{"formula": "NiAs-type MnSe", "sg": "P63/mmc", "expt.": "MnSe (F-43m): band gap 3.4 eV (film); MnSe (cubic, Fm-3m): density 5.45 g/cm³ (298 K)", "xc": "hybrid DFT (HSE06)", "calculated least direct gap [eV]": 2.70, "density [g/cm³]": 5.49}
{"formula": "TcPt3", "sg": "Pm-3m", "xc": "DFT (r2SCAN)", "remark": "the magnetic order is undecided", "largest atomic moment [μB]": 2.23, "magnetisation [T]": 0.63, "size of the spin polarisation at Fermi level [%]": 43, "lead of parallel spins over the best other order [meV per magnetic atom]": 0.3}
{"formula": "rhombohedral CuZn2RhO4", "sg": "R-3m", "xc": "DFT (r2SCAN)", "net moment [μB/atom]": 0.00}
{"formula": "orthorhombic NaLiO8Cl2", "sg": "Amm2", "case": "(010) face, 10.2 Å thick film", "xc": "DFT-PBE", "mean distance to the nearest neighbour [Å]": 1.580, "distance between the film's outermost nuclei [Å]": 9.297, "shortest distance between two atoms [Å]": 1.431}
{"formula": "cubic Mo", "sg": "Im-3m", "expt.": "C44 109.2 GPa (bcc, 298 K), Poisson's ratio 0.32 (bcc, 298 K), longitudinal speed of sound 6250 m/s (298 K), transverse speed of sound 3.49 km/s, Debye temperature 380 K (bcc, 298 K)", "xc": "DFT-PBE", "elastic constant C44 [GPa]": 99.93, "Poisson's ratio (Hill average)": 0.304, "longitudinal speed of sound in a polycrystal [km/s]": 6.438, "transverse speed of sound in a polycrystal [km/s]": 3.413, "elastic Debye temperature [K]": 452.6}
{"formula": "rhombohedral TlYS2", "sg": "R-3m", "xc": "DFT-PBE", "volume [Å³/atom]": 26.5}
{"formula": "rhombohedral LiCoO2", "sg": "R-3m", "xc": "r2SCAN+U", "energy of formation [eV/atom]": -1.44}
{"formula": "trigonal FeCuAl3", "sg": "P3m1", "xc": "DFT (r2SCAN)", "net moment [μB/atom]": 0.29}
{"formula": "B2 ScAg", "xc": "PET-OMAD-S (machine-learned potential)", "remark": "without LO-TO splitting", "top optical phonon [cm-1]": 171}
{"formula": "ZrTi2N3", "sg": "I4/mmm", "xc": "optB88-vdW", "energy of formation [eV/atom]": -1.91}
{"formula": "monoclinic Sb2S3", "sg": "C2/m", "case": "2D sheet, thickness of 2 layers", "xc": "PBE+D3(BJ)", "cleavage energy [J/m2]": 0.31}
{"formula": "orthorhombic TiTa2Co2Si3", "sg": "Cmcm", "xc": "DFT-PBE", "net moment [μB/atom]": 0.00}
{"formula": "hexagonal CsSnBi", "sg": "P-6m2", "xc": "r2SCAN with spin-orbit coupling", "inversion energy by r2SCAN (negative if inverted) [eV]": -0.65}
{"formula": "cubic TiBr2", "sg": "Fm-3m", "xc": "DFT (r2SCAN)", "volume [Å³/atom]": 24.9}
{"formula": "orthorhombic VRe2O9", "sg": "Cmc21", "xc": "r2SCAN+U+rVV10", "density [g/cm³]": 5.27, "energy above competing phases [meV/atom]": -4}
{"formula": "monoclinic BaY2F8", "sg": "C2/m", "xc": "hybrid DFT (HSE06)", "calculated least direct gap [eV]": 9.58}